DFT results

Electrons in Ca3VN3 (space group Cmcm) was studied in HSE06 with spin–orbit coupling, where its thermoelectric power at 900 K and a carrier density of 1e+18 cm⁻³ equals -783 μV K⁻¹, its thermoelectric power at 900 K and a carrier density of 1e+19 cm⁻³ equals -584 μV K⁻¹, its thermoelectric power at 900 K and a carrier density of 1e+20 cm⁻³ equals -386 μV K⁻¹ and its thermoelectric power at 900 K and a carrier density of 1e+21 cm⁻³ equals -190 μV K⁻¹.
Within r2SCAN meta-GGA, MgAuZn (space group Cmcm) is found to have an average volume per atom of 17.5 A^3/atom.
Within r²SCAN+rVV10, C9H15NO8 (space group P21) is found to have a heat of formation of -0.58 eV atom⁻¹.
CdAlSiAs3 (space group C2221) (start: r²SCAN) was studied in G0W0@r²SCAN, where its lowest direct QP gap from one-shot GW starting from r2SCAN equals 2.20 eV and its energy difference between the lowest direct and fundamental quasiparticle gaps (G₀W₀, r²SCAN starting point) equals 0.07 eV.
Within r2SCAN meta-GGA, Cs2RhAgH6 (space group P-3m1) is found to have an energy above hull (E_hull) of 0.0 meV atom⁻¹, an atomization energy per atom of 2.67 eV atom⁻¹ and a D_calc of 4.44 g/cc.
Within SCAN, cubic zinc telluride is found to have a total magnetic moment per atom of 0.00 μB/atom.
RuAuZn2 (space group P4/mmm) was studied in r2SCAN meta-GGA, where its electronic density of states N(E_F) with SO coupling equals 0.36 per eV per atom.
tetradymite (Bi2Te2S) (space group R-3m) (+2.25% shear strain between [1-100] and [0001]) was studied in GW (G0W0@HSE06), where its computed smallest direct gap equals 0.763 eV. In experiments on unstrained Bi2Te2S (R-3m), the band gap is 0.22 eV (polycrystal, from the Seebeck coefficient against temperature).
ScGa7N8 (space group Cm) was studied in r2SCAN meta-GGA, where its isochoric specific heat capacity (298 K) equals 0.439 kJ/(kg K).
Holes in the valence band of Zr2TiSnO8 (space group P2) was studied in HSE06 with spin–orbit coupling, where its thermoelectric power at 900 K and a carrier density of 1e+18 cm⁻³ equals 862 μV K⁻¹, its thermoelectric power at 900 K and a carrier density of 1e+19 cm⁻³ equals 664 μV K⁻¹, its thermoelectric power at 900 K and a carrier density of 1e+20 cm⁻³ equals 466 μV K⁻¹ and its thermoelectric power at 900 K and a carrier density of 1e+21 cm⁻³ equals 271 μV K⁻¹.
Within r2SCAN meta-GGA, LaY2Cu4Ge4 (space group Immm) is found to have a mean Bader basin volume V_Bader of La of 21.2 Å³, a mean Bader basin volume V_Bader of Y of 15.3 Å³, a mean Bader basin volume V_Bader of Cu of 15.2 Å³ and a mean Bader basin volume V_Bader of Ge of 22.0 Å³.
Within r²SCAN with HSE06 band edges, SrSeO3 (space group P21/m) is found to have a p-type Fermi-level pinning energy relative to the valence band maximum of 0.81 eV.
TiTe4 (space group P4/mcc) was studied in mBEEF (remark: doubtful: it includes the strain energy of another functional's geometry), where its heat of formation equals -0.46 eV atom⁻¹.
CsAg2Sb (space group R-3m) was studied in HSE06 hybrid DFT, where its computed band gap with SOC equals 0.00 eV.
Within HSE06 with spin–orbit coupling, electrons in C3H4KN7O (space group P21) (remark: The electrons are so heavy that they may hop rather than move in bands, which the calculation assumes) is found to have a thermoelectric power at 900 K and a carrier density of 1e+18 cm⁻³ of -789 μV K⁻¹, a thermoelectric power at 900 K and a carrier density of 1e+19 cm⁻³ of -590 μV K⁻¹, a thermoelectric power at 900 K and a carrier density of 1e+20 cm⁻³ of -392 μV K⁻¹ and a thermoelectric power at 900 K and a carrier density of 1e+21 cm⁻³ of -193 μV K⁻¹.
Within r2SCAN meta-GGA, the (010) surface plane of TaNb2W2Mo (space group Amm2) (6.8-Å-thick slab) is found to have a work function of 4.75 eV.
Nd3CuSnS7 (space group P63) was studied in r2SCAN meta-GGA, where its electron Fröhlich coupling constant equals 1.72, its electron polaron binding energy equals 56 meV, its polaron-renormalized electron effective mass equals 1.5 m₀, its hole Fröhlich parameter α_h equals 1.72, its binding energy of the hole polaron equals 55 meV and its polaron mass for holes equals 1.5 m₀.
Within HSE06 with spin–orbit coupling, KMgBi (space group P4/nmm) is found to have an intrinsic σ/τ at 600 K of 0.043 ×10¹⁸ per Ω m s and an intrinsic σ/τ at 900 K of 0.30 ×10¹⁸ per Ω m s.
Within r2SCAN meta-GGA, Zr3PtN (space group Cmcm) is found to have a K_0 of 179 GPa.
Na5AsS4Br2 (space group Amm2) was studied in r²SCAN with independent particles and HSE06's gap, where its Abbe number equals 20.8, its spread of the absorption onset energy E_onset between polarisations equals 0.26 eV, its ion-clamped dielectric constant within the independent-particle approximation (IPA) equals 3.48, its theoretical maximum solar cell efficiency for a film 500 nm thick equals 0.6 % and its α at λ = 589 nm equals 0.00 per μm.
Within r2SCAN meta-GGA, Sr2CaWN4 (space group Pmn21) (remark: signs depend on the cell's orientation) is found to have a second-order non-linear optical coefficient d33 of -7.65 pm/V, a second-order non-linear optical coefficient d31 of 4.94 pm/V and a second-order non-linear optical coefficient d32 of 4.57 pm/V.
Within r²SCAN+rVV10 with HSE06 band edges, a selenium-on-mercury antisite defect in BaHgSe2 (space group Pmc21) (Wyckoff position 2b at (0.5, 0.35, 0.84)) (remark: further charges may be stable) is found to have a 0–0 transition energy for electron capture starting from charge state +1 of 1.04 eV, a structural relaxation energy after a defect of charge +1 captures an electron of 0.42 eV, an average vibrational quantum for electron capture by a centre of charge +1 of 16 meV, a classical barrier for electron capture by multiphonon emission at a center of charge +1 of 0.22 eV, a free-to-bound emission peak (radiative electron capture, initial q = +1) of 0.61 eV and an emission linewidth at 300 K for electron capture by the +1 charge state of 0.35 eV.
Within r²SCAN+U, GaCrWO6 (space group P42nm) is found to have a minimum tungsten–oxygen bond distance d_min of 1.90 Å, a minimum gallium–oxygen bond distance d_min of 1.95 Å and a minimum chromium–oxygen bond distance d_min of 1.97 Å.
Pt2AgB (space group R3m) was studied in AM05, where its heat of formation equals -0.10 eV atom⁻¹.